DFT-r2SCAN predicts that Ba4Cu2Hg2O9 [Pmmm, #47] has a volume of 16.5 Å³ per atom. r²SCAN+rVV10 gives (H3O)4K3Na(SO4)4 [Pc] a volume of 11.3 Å³ per atom. In experiments on YTc2 (P63/mmc), the volume is 18.43 Å³/atom (diffraction). DFT-r2SCAN predicts that YTc2 [P63/mmc, #194] has a volume of 18.3 Å³ per atom. DFT-r2SCAN gives W2MoMn3B4 [Amm2, #38] a volume of 10.3 Å³ per atom. DFT-PBE gives KBaSb [Pnma] a volume of 43.8 Å³ per atom. Experiment gives K3Na(SO4)2 (P-3m1) a volume of 14.59 Å³/atom (diffraction). r²SCAN+rVV10 predicts that K3Na(SO4)2 [P-3m1, #164] has a volume of 14.1 Å³ per atom. DFT-PBE gives TiNb2Sn [P42/mmc, #131] a volume of 18.6 Å³ per atom. Experimentally, CaB6 (Pm-3m) has a volume of 10.21 Å³/atom (diffraction). DFT-PBEsol gives CaB6 [Pm-3m] a volume of 10.0 Å³ per atom.